Formula	Symmetry	System	expt.	Method	Remark	Result
Ga-1212 (Sr2YCu2GaO7)	-	at 300 K	-	DFT (r2SCAN)	-	lattice thermal conductivity (a) 2.0 W/(m K); lattice thermal conductivity (b) 3.2 W/(m K); lattice thermal conductivity (c) 3.8 W/(m K)
Ta6S	P-1	at 600 K	-	DFT (r2SCAN)	metallic, and in good metals electrons carry most of the heat; the lattice part leaves out scattering by electrons, so may be too high	lattice thermal conductivity 3.5 W/(m K); isotopically pure lattice thermal conductivity 3.5 W/(m K); lattice thermal conductivity in 100 nm grains 2.5 W/(m K); lattice thermal diffusivity 1.5 mm²/s; isochoric heat capacity 2.33 MJ/(m³ K); heat capacity weighted anharmonic linewidth percent of frequency 1.7
CdI2-type TiCl2	-	at 300 K	-	r2SCAN+U+rVV10	-	lattice thermal conductivity 8.0 W/(m K); isotopically pure lattice thermal conductivity 8.1 W/(m K); lattice thermal conductivity in 100 nm grains 6.0 W/(m K); lattice thermal diffusivity 4.8 mm²/s; isochoric heat capacity 1.67 MJ/(m³ K); heat capacity weighted anharmonic linewidth percent of frequency 1.4
PdSe2	C2/c	at 300 K	PdSe2 (Pbca): thermal conductivity 25.35 W/(m K) (nanostructure, 7.2 nm, in the basal plane, 295 K, micro-Raman thermometry)	DFT (r2SCAN)	-	lattice thermal conductivity (a) 8.5 W/(m K); lattice thermal conductivity (b) 4.9 W/(m K); lattice thermal conductivity (c) 11 W/(m K)
VS3	P21/m	at 300 K	-	r2SCAN+rVV10	-	lattice thermal conductivity (a) 9.6 W/(m K); lattice thermal conductivity (b) 13 W/(m K); lattice thermal conductivity (c) 1.4 W/(m K)
Na2AgP2O7	C2/c	at 300 K	-	DFT (r2SCAN)	-	lattice thermal conductivity (a) 1.5 W/(m K); lattice thermal conductivity (b) 1.3 W/(m K); lattice thermal conductivity (c) 1.8 W/(m K)
Ag2In2GeO6	C2/m	at 600 K	-	DFT (r2SCAN)	-	lattice thermal conductivity 4.5 W/(m K); isotopically pure lattice thermal conductivity 4.5 W/(m K); lattice thermal conductivity in 100 nm grains 3.2 W/(m K); lattice thermal diffusivity 1.7 mm²/s; isochoric heat capacity 2.67 MJ/(m³ K); heat capacity weighted anharmonic linewidth percent of frequency 6.4
Ba2Sr2Fe4O11	Cmmm	at 600 K	-	r2SCAN+U	metallic, and in good metals electrons carry most of the heat; the lattice part leaves out scattering by electrons, so may be too high	lattice thermal conductivity (a) 2.0 W/(m K); lattice thermal conductivity (b) 1.9 W/(m K); lattice thermal conductivity (c) 2.6 W/(m K)